r²SCAN predicts that CaB5O7F3 (space group Cmc21) has an elastic constant C44 of 22.8 GPa, an elastic constant C55 of 95.1 GPa and an elastic constant C66 of 16.2 GPa.
r2SCAN+rVV10 gives cadmium aluminum sulfide (CdAl2S4) (space group R3m, No. 160) a mean atomic volume of 19 Å³ per atom. In experiments on CdAl2S4 (I-4), the volume is 22.82 Å³/atom (diffraction).
r²SCAN gives SnBe2GeP4 (space group I-4, No. 82) a crystal density of 3.70 g/cm³, an energy relative to competing phases of 14 meV per atom and a cohesive energy per atom of 3.84 eV atom⁻¹.
DD-RSH-CAM predicts that the H interstitial in trilithium niobate (Li3NbO4) (space group P2/c, No. 13) (remark: further charges may be stable) has a (+/−) level relative to the valence band maximum of 5.73 eV and a (+/−) level's depth below the conduction band minimum of 1.31 eV.
r2SCAN+rVV10 predicts that cesium sodium lithium selenide (Cs2NaLiSe2) (space group Ibam, No. 72) has a mean atomic volume of 31 Å³ per atom.
optPBE-vdW gives the (101) surface of MgLa2Cu2 (space group P4/mbm) (5.2 Å film) (remark: doubtful: it includes the strain energy of another functional's geometry) a surface formation energy of 1.0 J m⁻².
HSE predicts that an In vacancy paired with substitutional Al on the Zn site in indium gallium zinc oxide (InGaZnO4) (space group P2/m, No. 10) (alloy in an ordered configuration) (remark: Al_Zn–v_In(+1) can rearrange into a lower defect; the host may rearrange around Al_Zn–v_In(+1); Al_Zn–v_In can rearrange into a lower defect; the host may rearrange around v_In(0)) has a complex binding energy (Fermi level at the valence band maximum, energy cost of separating the pair) of 0.22 eV.
r²SCAN predicts that V6MoRu (space group Amm2) has a bulk modulus of 224 GPa.